Calculated properties

Crystal  Symmetry  Case  Functional  Remark  low-frequency dielectric constant  measured
aluminum arsenide (AlAs)  -  at the lattice parameters of AlP  PBEsol  -  11  unstrained AlAs (F-43m): static permittivity 10.06 (300 K)
LuO3Y  P3m1, no. 156  +1.6% uniaxial strain parallel to [0001]  PBEsol  -  20  -
AuRbTe  Pmma, no. 51  -  r2SCAN  -  10  -
sodium bismuth sulfide (NaBiS2)  R-3m, no. 166  under 4.5 GPa pressure  PBEsol  -  31  -
Ta2O5  Cmmm  -  PBEsol  doubtful  114  Ta2O5 (phase not stated): static permittivity 25 (298 K, approximate)
Na3(SeO3)F  R3m  -  r2SCAN  -  5  -
F16Sm2Zr3  P422, no. 89  -  r2SCAN  -  12  -
ordered Sn0.5Si0.5O2  Cmmm, no. 65  biaxially strained by +1.6% in the (100) plane  LDA  -  15  -
GeLi2O5Ti  Pmn2_1, no. 31  -  r2SCAN  -  13  GeLi2O5Ti (P4/nmm): static permittivity 9.43 (powder, microwave resonance with a network analyser)
NiP4Si5  I-4, no. 82  -  r2SCAN+rVV10  -  18  -
rock-salt strontium sulfide  -  biaxially strained by +3% in the (111) plane  PBEsol  -  12  unstrained SrS (Fm-3m): static permittivity 9.4
CaH2  Pnma  on the lattice of SrH2  PBEsol  -  21  -